Simulation summary

When NaCrAs in P4/nmm is calculated with r²SCAN+rVV10, the net moment is 0.00 μB/atom.
When SnHfO₄ in Pnc2 is calculated with DFT (PBEsol), the static permittivity is 16.4.
We ran DFT (PBEsol) on diamond (carbon) (+0.8% biaxial strain parallel to (001)) (remark: without LO-TO splitting) and found that its top optical phonon is 1293 cm-1. In the lab, unstrained C (diamond, Fd-3m) shows a highest zone-centre phonon of 1332 cm⁻¹ (single crystal, Raman).
When 2H-carborundum (at 10 GPa) is calculated with PBE0, the computed smallest direct gap is 5.958 eV. In the lab, SiC (cubic, F-43m) at ambient pressure shows a smallest direct gap of 6.0 eV (300 K).
When potassium orthomolybdate (K₂MoO₄) in Fd-3m is calculated with HSE06@PBE, the computed smallest direct gap is 6.483 eV.
When Li₃Sc(BO₃)₂ in P1 is calculated with HSE06 hybrid DFT (remark: without LO-TO splitting), the top optical phonon is 1285 cm-1.
When Sn4Pb9Si3 in P3m1 is calculated with MACE-MPA-0 (machine-learned potential), the volume is 35.8 Å³/atom.
When CsAgMoS₄ in I-4 is calculated with DD-r²SCANH with spin-orbit coupling, the excess of the least direct gap over the band gap by DD-r2SCANH is 0.17 eV.
When Fe3GeO6 in P1 is calculated with r²SCAN+U, the volume is 10.1 Å³/atom.
We ran HSE06 hybrid DFT on Rb₂HfSb₂O₆ in R-3m and found that its volume is 18.6 Å³/atom.
We ran DFT (PBEsol) on δ-titanium(III) nitride and found that its volume is 9.3 Å³/atom. Measurements on TiN (Fm-3m) find a volume of 9.49 Å³/atom (diffraction).
When ZrTaC₂ in P-6m2 is calculated with DFT (PBEsol), the resistivity times mean free path, ρλ (in the basal plane) is 9.737 10⁻¹⁶ Ω m² and the resistivity times mean free path, ρλ (along c) is 7.700 10⁻¹⁶ Ω m².
We ran PET-OMAD, Reuss's bound at 300 K (on a structure that the potential relaxed and DFT didn't) on NaCuIn₂S₄ in I-4 and found that its Reuss bulk modulus at 300 K by a learned potential is 51 GPa.
We ran r2SCAN meta-GGA on the (111) facet of hafnium disilicide (HfSi₂) in Cmmm and found that its work function is 4.14 eV. Experiment gives HfSi2 (Cmcm) a work function of 4.51 eV (298 K).
We ran r2SCAN meta-GGA on LiRh₆B₄ in P-6m2 and found that its energy of formation is -0.26 eV/atom.
We ran DFT (PBEsol) on PbGaSnH in P3m1 and found that its volume is 20.4 Å³/atom.
We ran HSEsol on Rb₂AgAuBr₆ in C2/m and found that its net moment is 0.00 μB/atom.
We ran DFT-LDA on θ-tantalum(III) nitride and found that its energy of formation is -1.57 eV/atom. In experiments on TaN (phase not stated), the formation enthalpy is -1.26 eV/atom (298 K).
We ran r2SCAN meta-GGA on Lu₂NiSn₆ in Cmmm and found that its share of sunlight that a flat surface absorbs is 35 %, its plasmonic quality −ε1/ε2 at 633 nm is 0.21, its reflectance at 633 nm is 63 %, its transmittance of daylight through a film 10 nm thick is 18 %, its contrast of the reflectance between polarisations at 633 nm is 7 points and its mean ε2 of the transitions between bands from 800 to 2500 nm is 46.5.
We ran HSE06 hybrid DFT on Mn₂SeS in Pmmn and found that its computed band gap is 2.05 eV.
When Mn₂NbSn in F-43m is calculated with r2SCAN meta-GGA, the largest atomic moment is 3.86 μB, the magnetisation is 0.93 T and the size of the spin polarisation at Fermi level is 51 %.
We ran r²SCAN+rVV10 with independent particles and HSE06's gap on WSi2P4 in R3m and found that its electronic permittivity by independent particles is 13.63, its spread of the onset of absorption between polarisations is 1.35 eV, its limiting solar efficiency of a film 500 nm thick is 25.4 % and its absorption coefficient at 589 nm is 10.24 per μm.
We ran r2SCAN meta-GGA on TiMnPd2 in P4/mmm and found that its net moment is 0.70 μB/atom.
We ran r²SCAN+D4 on Cu₃Ga₃Se₄Br₄ in I222 and found that its volume is 24.4 Å³/atom.